Sc3As2Se [C2/c] / MACE-MPA-0 (machine-learned potential) / cell volume per atom 20.6 Å^3/atom
monoclinic KYSnS4 [P21/c] / HSEsol / cell volume per atom 23.4 Å^3/atom
tetragonal Ti2NbGe [P4/mmm] / r2SCAN meta-GGA / cell volume per atom 16.4 Å^3/atom
tetragonal Tb2Os3Si5 [P4/mnc] / r2SCAN meta-GGA / cell volume per atom 16.2 Å^3/atom
monoclinic Ni2RhTe2 [P21/m] / r2SCAN meta-GGA / cell volume per atom 18.4 Å^3/atom
hexagonal CsMgCl3 [P63/mmc] / r2SCAN meta-GGA / cell volume per atom 28.6 Å^3/atom
trigonal Ti2C [P-3m1] / PBEsol+D3(BJ)-ATM / cell volume per atom 12.5 Å^3/atom
triclinic WP2Se7 [P1] / r2SCAN+rVV10 / cell volume per atom 26.6 Å^3/atom
In4GaP4Sb [R3m] / SevenNet-l3i5 (machine-learned potential) / cell volume per atom 27.1 Å^3/atom
orthorhombic ZnV3O7 [Pnma] / r2SCAN meta-GGA / cell volume per atom 12.2 Å^3/atom
orthorhombic Ta3Cr8Si8 [Pnma] / r2SCAN meta-GGA / cell volume per atom 13.2 Å^3/atom
Y1.75Gd0.25O3 [Ia-3], random alloy / r2SCAN meta-GGA / cell volume per atom 15.0 Å^3/atom
trigonal Zn3In2S6 [P3m1] / DFT (PBEsol) / cell volume per atom 21.1 Å^3/atom [observed: volume = 22.29 Å³/atom (diffraction)]
orthorhombic BaTm2O4 [Pnma] / r2SCAN meta-GGA / cell volume per atom 14.9 Å^3/atom
hexagonal Mn2Al4GaGe [P-6m2], SL with (m, n) = (1, 1) / r2SCAN meta-GGA (remark: doubtful) / cell volume per atom 14.8 Å^3/atom
RaAg2SiTe4 [I222] / DFT (PBEsol) / cell volume per atom 31.7 Å^3/atom